Simulation summary

When CsNa₂P in Pmmn is calculated with HSE06 hybrid DFT, the lattice constant a is 4.978 Å, the lattice constant b is 6.965 Å, the lattice constant c is 7.382 Å, the density is 2.723 g/cm³ and the mean distance to the nearest neighbour is 3.130 Å.
When HfZrS₂Te₂ in Cm is calculated with r2SCAN+D3(BJ), the lattice constant a is 14.04 Å, the lattice constant b is 3.825 Å, the lattice constant c is 6.574 Å, the density is 6.012 g/cm³, the mean distance to the nearest neighbour is 2.651 Å and the β of the conventional cell is 112.8 °.
We ran r2SCAN meta-GGA on Nb₂Fe₃Co in R3̄m and found that its lattice constant a is 4.891 Å and its lattice constant c is 11.84 Å.
When Nb incorporated on the Mo sublattice (Nb(Mo)) in strontium ferromolybdate in I4/m (1/4 substitution) is calculated with r2SCAN meta-GGA, the lattice constant a is 5.567 Å, the lattice constant c is 7.954 Å, the mean distance from the doped site to its 6 nearest neighbours is 1.980 Å and the change in volume per atom is 0.642 %.
When Cl substituting for I in AlSeI in C2/m (1 in 12) is calculated with r2SCAN+D3(BJ), the lattice constant a is 14.95 Å, the lattice constant b is 3.897 Å, the lattice constant c is 7.132 Å, the mean distance from the doped site to its nearest neighbour is 2.097 Å and the change in volume per atom is -0.925 %.
We ran HSE06 hybrid DFT on ZnMn₂TiO₆ in R3 ((0001) biaxial strain, ε = +0.75%) and found that its lattice constant a is 5.065 Å, its lattice constant c is 13.99 Å, its density is 5.117 g/cm³, its mean distance to the nearest neighbour is 1.920 Å, its shortest distance from Mn to its first shell of neighbours is 1.885 Å and its longest distance from Mn to its first shell of neighbours is 2.277 Å.
In the lab, Na (Im-3m) shows a = 4.289 Å (bcc, 293 K). We ran revTPSS on bcc sodium and found that its lattice constant a is 4.213 Å.
As measured, TlSe (I4/mcm) has a = 8.02, c = 6.971 Å (diffraction). When tetragonal thallium monoselenide in I4/mcm is calculated with LAK, the lattice constant a is 8.402 Å and the lattice constant c is 7.261 Å.
We ran r2SCAN meta-GGA on BeZn₂SeTe₂ in Imm2 and found that its lattice constant a is 4.092 Å, its lattice constant b is 12.36 Å, its lattice constant c is 5.804 Å, its density is 5.361 g/cm³, its mean distance to the nearest neighbour is 2.420 Å and its mean distance from Be to its 4 nearest neighbours is 2.400 Å.
In experiments on HgI2 (Cmc21), a = 4.734, b = 7.408, c = 13.943 Å (on the paper's own axes). In experiments on HgI2 (β (yellow, orthorhombic), Cmc21) at ambient pressure, the density is 6.094 g/cm³. We ran HSE06+D3 on β-mercuric iodide (P = 1 GPa) and found that its lattice constant a is 4.527 Å, its lattice constant b is 7.497 Å, its lattice constant c is 13.55 Å, its density is 6.562 g/cm³, its mean distance to the nearest neighbour is 2.644 Å and its shortest distance from I to its first shell of neighbours is 2.644 Å.
Measurements on TiO2 (P42/mnm) find a = 4.584, c = 2.953 Å (rutile). When rutile titanium dioxide in P4₂/mnm is calculated with r2SCAN0, the lattice constant a is 4.557 Å and the lattice constant c is 2.940 Å.
In the lab, Pd2ZrIn (Fm-3m) shows a = 6.553 Å (polycrystal, powder X-ray diffraction). When Pd2ZrIn in Fm-3m is calculated with optB86b-vdW, the lattice constant a is 6.574 Å.
In the lab, ZrNi (Cmcm) shows a = 3.262, b = 9.972, c = 4.103 Å (orthorhombic Cmcm, 300 K, powder XRD, on the paper's own axes). When CrB-type ZrNi is calculated with r2SCAN+rVV10, the lattice constant a is 3.253 Å, the lattice constant b is 9.988 Å and the lattice constant c is 4.034 Å.
When HfZr₅N₃ in Cmmm is calculated with r2SCAN meta-GGA, the lattice constant a is 7.663 Å, the lattice constant b is 22.85 Å and the lattice constant c is 3.292 Å.
We ran r2SCAN meta-GGA on V2Fe in P-3m1 and found that its lattice constant a is 4.076 Å, its lattice constant c is 4.980 Å, its density is 7.311 g/cm³ and its mean distance to the nearest neighbour is 2.469 Å.
We ran r2SCAN meta-GGA on Se incorporated on the S sublattice (Se(S)) in rock salt scandium monosulfide (1/16 substitution) and found that its lattice constant a is 5.227 Å, its mean distance from the doped site to its 6 nearest neighbours is 2.722 Å and its change in volume per atom is 0.995 %.